Ba6Ca6Mg(CO3)13 (R3) by PBEsol ΔSCF, scaled to measurement → est. first 4f-to-5d transition energy of Ce(III) in absorption 3.53 eV
LaOI (I4/mmm) by PBEsol ΔSCF, scaled to measurement → est. first 4f-to-5d transition energy of Ce(III) in absorption 3.30 eV
LuGdO3 (Pnma, orthorhombic) by r²SCAN+U ΔSCF, scaled to measurement → est. first 4f-to-5d transition energy of Ce(III) in absorption 3.66 eV
Rb4BaCaH8 (Pmna) by r²SCAN+U ΔSCF, scaled to measurement (remark: in a strongly distorted host) → est. first 4f-to-5d transition energy of Ce(III) in absorption 2.23 eV